First-principles data

crystal, symmetry, system, method, remark, result, measured
BaSrCa2Cu, P4/mmm, -, r2SCAN, -, plasma frequency 2.72 eV; rms band velocity at the Fermi level 4.13 ×10⁵ m/s; bulk resistivity × electron mean free path 29.1 ×10⁻¹⁶ Ω m²; minimum plasma frequency 2.66 eV; maximum Drude plasma frequency 2.75 eV; resistivity–mean free path product along the best axis 28.9 ×10⁻¹⁶ Ω m², -
barium uranium neptunium sulfide (BaUNpS6), "P-31c, no. 163", -, r2SCAN+rVV10, -, EFG tensor eigenvalue Vzz for Ba 1.87 ×10²¹ V/m²; quadrupole asymmetry parameter for barium 0.01; absolute value of the nuclear quadrupole coupling constant of barium 10.7 MHz; highest nuclear quadrupole resonance frequency of barium 5.33 MHz; EFG tensor eigenvalue Vzz for S 0.94 ×10²¹ V/m²; quadrupole asymmetry parameter for sulfur 0.88, -
Hf3AlN, Cmcm, at 600 K, r2SCAN, "metallic, and in good metals electrons carry most of the heat; by r2SCAN, their part is 24 W/(m K) at 300 K; the lattice part leaves out scattering by electrons, so may be too high", "κL,a 11 W/(m K); lattice thermal conductivity along the b axis 6.0 W/(m K); lattice thermal conductivity along the c axis 9.3 W/(m K)", -
TaW intermetallic, "P21/m, no. 11", -, r2SCAN, -, plasma frequency 7.4 eV; ⟨v_F²⟩^(1/2) 0.68 ×10⁶ m/s; spin-summed density of states at the Fermi energy 0.76 per eV per atom; dimensionless electron–phonon coupling (EPC) strength λ 0.43; transport electron-phonon coupling constant 0.41; phonon energy at which the cumulative transport electron-phonon coupling reaches half its total 18 meV, -
YSc5N6, C2/m, "N vacancy, site 4i at 0.26 0 0.74, in the growth that favours it most", r2SCAN with HSE06 band edges, "further charges may be stable; Its formation energy is below zero at every Fermi level, so either the crystal takes up this defect in bulk, or a competing phase that would limit it isn't listed", E_form at the VBM (q = +3) -2.56 eV; E_form at the VBM (q = +2) -2.44 eV, -
TlHClBr, "Cm, no. 8", -, PET-OMAD-S (machine-learned potential), -, formation energy -0.70 eV/atom, -
La2CoNiCu2Si4, "P4mm, no. 99", +1.5% (110) biaxial strain, PBEsol, -, computed band gap 0.00 eV, -
zirconium niobium germanide (Zr3Nb2Ge3), "P4bm, no. 100", -, r2SCAN, -, B0 149 GPa, -
zinc sulfide, "P63mc, no. 186", "ε_[1-100] = -0.5%, uniaxial", CAM-B3LYP, -, computed band gap 6.02 eV, unstrained ZnS (β (cubic)): band gap = 3.6 eV (direct)
La6SbAs3Se2, C2/m, -, r2SCAN+rVV10, -, interband ε2 averaged over 800–2500 nm 0.59, -
Fe4PdNi5 intermetallic, "Pmmm, no. 47", -, r2SCAN, -, formation energy -0.09 eV/atom, -
strontium nickel silicide (SrNiSi2), "R3m, no. 160", -, SevenNet-0 (machine-learned potential), -, shear modulus (VRH average) 18.32 GPa; Hill-averaged Young's modulus 50.53 GPa; second-order elastic constant C11 111.0 GPa; second-order elastic constant C12 80.49 GPa; second-order elastic constant C13 45.02 GPa; second-order elastic constant C33 85.12 GPa, -
rubidium lanthanum rhenium nitride (Rb2LaReN4), "I-4, no. 82", under an applied pressure of 1 GPa, HSE06, -, computed band gap 2.92 eV, -
CaLaMnSnO6, "P1, no. 1", -, r2SCAN+U and HSE06, -, max. longitudinal piezo coefficient e 0.21 C/m2; maximum d33 over all directions 1.6 pC/N; largest shear piezoelectric strain coefficient 3.0 pC/N; magnitude of the hydrostatic piezoelectric coefficient dh 1.0 pC/N; longitudinal piezoelectric g constant maximised over direction 9.0 mV m/N; maximum thickness-mode electromechanical coupling coefficient k_t² 0.1 %, -
Ti4GaSbN2, "P-6m2, no. 187", -, r2SCAN, -, volume-specific absorption cross-section σ_abs/V of a small sphere in H₂O (400–700 nm) 17 μm²/μm³; volume-specific absorption cross-section σ_abs/V of a small sphere in H₂O (700–1350 nm) 5.1 μm²/μm³, -
AgOF2, "C2, no. 5", -, r2SCAN+rVV10, -, me* (8° from [001]) 7.8 mₑ; electron effective mass me* along the b direction 14 mₑ, -
titanium vanadium carbide (Ti5VC6), "C2/m, no. 12", "neutral missing titanium atom (Va_Ti), 2a site (0, 0, 0), Ti-rich conditions", r2SCAN, -, energy of formation 6.05 eV, -
TaPtSe3Te, "P3m1, no. 156", -, rVV10, -, average DOS within approximately ±0.4 eV of the Fermi level 0.398 states/eV per atom, -
Y2MgBi, P4/mmm, -, r2SCAN+rVV10, -, largest local spin moment inside an integration sphere 0.28 Bohr magnetons, -
Rh4Ir2In2BC, "I4/mmm, no. 139", at the lattice parameters of Rh4Ni2In2BC, PBEsol, -, average DOS within approximately ±0.2 eV of the Fermi level 0.466 states/eV per atom, -
sodium lithium magnesium silicide (NaLiMgSi), "F-43m, no. 216", -, r2SCAN, -, hull distance 49 meV/atom; atomization energy per atom 2.40 eV/atom; density 1.89 g cm⁻³, -
sodium platinum hydride (Na2PtH6), "Fm-3m, no. 225", antisite platinum on the sodium sublattice (PtNa), r2SCAN with HSE06 band edges, -, (+2/+1) level relative to the valence band maximum 0.60 eV; (+2/+1) level's depth below the conduction band minimum 4.00 eV; (+1/0) level relative to the valence band maximum 2.30 eV; donor ionization energy (+1/0) 2.30 eV; acceptor ionization energy (0/-1) 3.10 eV; (0/-1) level's depth below the conduction band minimum 1.51 eV, -
Cu4Ag intermetallic, "Pmmn, no. 59", -, r2SCAN, -, color coordinate L* 86; a* coordinate in CIELAB color space 2; colour coordinate b* 8; C* 8, -
PtCu3, I4/mmm, "(100) surface, 3.7 Å film", PBEsol, -, workfunction 5.03 eV, -
lead lanthanum titanium oxide (Pb4La4Ti7O24), "P-3, no. 147", (0001) face, r2SCAN, -, surface energy σ 0.87 J/m2, -
BaLaBr5, C2/c, -, r2SCAN+rVV10 shifted to the HSE06 gap, -, direct absorption edge (α = 1 μm⁻¹) 4.64 eV; computed absorption onset energy minus bandgap 0.20 eV; direct absorption edge (α = 10 μm⁻¹) 4.98 eV; α_dir(589 nm) 0.00 per μm; ideal solar cell efficiency for a 0.5 μm thick absorber with direct absorption only 0.0 %, -
Cm(SO4)Cl, "P21/c, no. 14", -, r2SCAN, -, cell volume per atom 14.8 Å³/atom, -
GaGeS, R-3m, at 300 K, r2SCAN+rVV10, -, lattice thermal conductivity 16 W/(m K); lattice thermal conductivity κl in the absence of isotopic disorder 17 W/(m K); κph with boundary scattering for 100 nm grains 8.4 W/(m K); thermal diffusivity α (lattice only) 9.2 mm²/s; ρc_v 1.70 MJ/(m³ K); specific-heat-weighted anharmonic phonon linewidth in percent of frequency 0.62, -
LaCu2Au4 intermetallic, "P42/ncm, no. 138", -, r2SCAN, -, density 13.69 g cm⁻³; energy above the convex hull of competing phases 85 meV/atom; atomization energy per atom 4.03 eV/atom; N(EF) 0.30 per eV per atom, -
chalcostibite copper antimony disulfide, -, "ε_[010] = -0.8%, uniaxial", HSE06, -, cell volume per atom 21.0 Å³/atom, unstrained CuSbS2 (Pnma): volume = 20.69 Å³/atom (diffraction)
alpha-PbO2-type magnesium fluoride, -, -, r2SCAN, -, implicit (volume expansion) part of the temperature derivative of the energy gap at room temperature -0.23 meV/K; zero-point lattice expansion (ZPLE) contribution to the band gap ZPR -83 meV; thermal expansion contribution to the band gap renormalization at room temperature (including zero-point expansion) -116 meV, -
lithium barium silicide (Li2BaSi), "Pmmn, no. 59", -, HSE06 + spin-orbit coupling, -, intrinsic thermopower at room temperature 22 μV/K; intrinsic thermopower at 600 K 20 μV/K; intrinsic thermopower at 900 K 15 μV/K, -